Computed values

bromellite (BeO) by PBE+D3 => atomic volume 6.8 A^3/atom; vs observed: volume = 6.90 Å³/atom (diffraction)